DFT results

When ScF3 (P6/mmm) is calculated with r²SCAN, the incompressibility is 72 GPa. In the lab, ScF3 (Pm-3m) shows a bulk modulus of 60 GPa (powder, high-pressure diffraction in silicone oil). We ran r2SCAN+rVV10 on Sc5Te4 (I4/m) and found that its average Bader charge of Sc is 1.21 e and its average Bader charge of Te is -1.51 e. When CaCu2Ga2 (I4/mmm) is calculated with r²SCAN, the volume is 17.5 Å³ per atom. When Ag2CdSnS4 (Pm) is calculated with r²SCAN, the length of lattice vector a is 6.781 Å, the unit-cell parameter b is 4.023 Å and the c is 7.280 Å. When oxygen-site carbon in Y3CuO6 (P-1) (atomic position 2i: 0.15, 0.29, 0.39) is calculated with r2SCAN with HSE06 band edges (remark: further charges may be stable), the unpaired electron number in the q = +4 state is 0.00 and the unpaired electron number in the q = +1 state is 1. We ran r²SCAN on La2Pd3Cu (Pmm2) and found that its optical dielectric constant (real part, 633 nm) is 6.9 and its optical dielectric constant (imaginary part, 633 nm) is 16. When GeSi (P-3m1) (T = 600 K) is calculated with r²SCAN, the phonon frequency below which 50% of the heat is carried for a grain size of 100 nm is 110 cm-1 and the phonon frequency below which 90% of the heat is carried for a grain size of 100 nm is 232 cm-1. We ran r2SCAN+rVV10 on Zr6AuBi2 (P-62m) and found that its ρ is 9.39 g/cm³, its signed distance to the hull of all other phases (positive above) is -22 meV atom⁻¹, its cohesion energy is 5.46 eV per atom and its total density of states (TDOS) at EF is 0.62 per eV per atom. When Sr2Ni2SbAsN (P1) is calculated with r2SCAN+rVV10 (remark: doubtful: it includes the strain energy of another functional's geometry), the ΔH_mix relative to Sr2Ni2As2N (C2/m) and Sr2Ni2Sb2N (C2/m) is 18.48 meV atom⁻¹. When a neutral promethium monovacancy in Pm2Ni3OsGe4 (P-4m2) (μ_Pm at the Pm-rich limit) is calculated with r²SCAN, the ΔEf is 4.48 eV. When Sc3Ni4Zn4 (Immm) is calculated with r²SCAN, the computed band-gap energy is 0.00 eV. When RbNaBa2P2 (P-4m2) is calculated with PET-OMat-S (machine-learned potential), the ΔEf is -0.66 eV per atom.